Computed values

r2SCAN shifted to the HSE06 gap gives InOF (P41212) a long-wavelength limit of the optical refractive index n_∞ of 1.75, an ion-clamped dielectric constant of 3.07, a refractive index n (λ = 589 nm) of 1.78, a birefringence Δn at long wavelengths of 0.064, a birefringence at 589 nm of 0.062 and an Abbe coefficient of 30.

r2SCAN+rVV10 gives LaPdSb (P63/mmc) a Sb 5s electron count per atom (filled states) of 1.5, a Sb 5s-band center vs. E_F (occupied states) of -10.14 eV, a Sb 5p electron count per atom (filled states) of 3.7 and a Sb 5p-band center vs. E_F (occupied states) of -3.20 eV.

r2SCAN+U predicts that Ba2HfMnO6 (Fm-3m) has a formation energy relative to the convex hull of 47 meV atom⁻¹, a mass per unit volume of 7.67 g/cm^3 and a formation enthalpy with spin-orbit coupling of -3.106 eV/atom.

r2SCAN gives glassy Si-Ti-Ca-B-O (cation ratio Si:Ti:Ca:B = 56:21:13:10) (remark: a learned potential made the glass) a static dielectric constant ε_0 of 7.331.

r2SCAN gives FeInRh2 (P4/mmm) a mass per unit volume of 10.5 g/cm^3.

vdW-DF2 predicts that ordered Sc0.8In0.2N (Immm) has a volume per atom of 12.4 Å³ per atom.

r2SCAN predicts that Ba3Ga9Ni2 (Immm) has an unscreened Drude plasma frequency ħω_p of 3.14 eV, a minimum unscreened plasma energy over polarizations of 2.63 eV, a lowest plasmon energy ħω_pl of 11.74 eV, a −ε_1/ε_2 at 633 nm of 0.08, a solar absorptance of an opaque sample of 43 % and a daylight transmittance of a 10 nm film of 24 %.

r2SCAN+U predicts that BaO56P4W16 (C2/m) has a volume per atom of 13.7 Å³ per atom. Experiment gives it a volume of 13.48 Å³/atom (diffraction).